Calculated properties

HSE06+BSE gives scheelite-type YVO4 [I41/a] (-4.5% uniaxial strain along [001]) a binding energy of the lowest direct exciton of 0.983 eV, an energy of the lowest bright exciton of 3.747 eV and a refractive index at 589 nm with excitons of 2.284. Measurements on unstrained YVO4 (tetragonal, I41/amd) find a refractive index of 2.1 (single crystal, average index). DFT (r2SCAN) gives Pd2CuIn3 [P4/mmm, #123] a reflectance (450 nm) of 57 %, a reflectance (550 nm) of 65 %, a reflectance (633 nm) of 66 % and a reflectance (650 nm) of 66 %. DFT (r2SCAN) predicts that Cu2(SeO3)2·H2O [P21/c] has an elastic constant (C44) of 31.4 GPa, an elastic constant (C55) of 26.4 GPa, an elastic constant (C66) of 33.1 GPa, an elastic constant (C15) of -19.0 GPa, an elastic constant (C25) of -9.2 GPa and an elastic constant (C35) of -15.2 GPa. DFT (r2SCAN) gives MgCoSn3 [C2/m, #12] an absorption of a small sphere in water (400 to 700 nm) of 9.1 μm²/μm³ and an absorption of a small sphere in water (700 to 1350 nm) of 3.7 μm²/μm³. r2SCAN+U+rVV10 gives Sr2CuO2Br2 [I4/mmm, #139] a volume of 19.4 Å³/atom. In the lab, it shows a volume of 19.50 Å³/atom (diffraction). r2SCAN with HSE06 band edges predicts that Pr_K in K3MnCrO8 [R3m, #160] (site 3a at 0 0 0) (remark: further charges may be stable) has a unpaired electrons outside 4f shells (charge +2) of 0.00 and a unpaired electrons outside 4f shells (charge +1) of 1. r2SCAN shifted to the HSE06 gap predicts that HgCd2O2Cl2 [C2/m, #12] has a refractive index at long wavelengths of 1.98, an electronic permittivity of 3.94, a refractive index at 589 nm of 2.04, a birefringence at long wavelengths of 0.133, a birefringence at 589 nm of 0.147 and a Abbe number of 23. r2SCAN shifted to the HSE06 gap gives LaSbO2Se [Cmcm, #63] an onset of direct absorption at 1 per μm of 3.39 eV, a computed onset above band gap of 0.28 eV, an onset of direct absorption at 10 per μm of 3.83 eV, a direct absorption at 589 nm of 0.00 per μm and an efficiency of an ideal solar cell 0.5 μm thick by direct absorption of 1.6 %.